Simulation summary

According to r2SCAN, tetragonal Fe₂NiGaN [P4/mmm, No. 123] has a CIELAB lightness of 76, an a* of 0.00, a CIELAB b* (+ yellow, − blue) of 4 and a chroma C* of 4.
At the r2SCAN+rVV10 level, Ta2CTe2 [R-3m] shows a mean Bader charge on tantalum atoms of 1.57 e, a mean Bader charge on carbon atoms of -2.01 e and a mean Bader charge on tellurium atoms of -0.57 e.
At the HSE06 level, trigonal CaMg₂Sb₂ [P3̄m1, No. 164] shows an average volume per atom of 28.4 Å3/atom. When it is measured, the volume is 28.51 Å³/atom (diffraction).
At the r2SCAN with the gap of HSE06, with independent particles level, monoclinic NaLaScSbO₆ [Pc, No. 7] shows a film extinction coefficient at 193 nm of 0.29 and a 193 nm refractive index (RI) of the film of 2.78.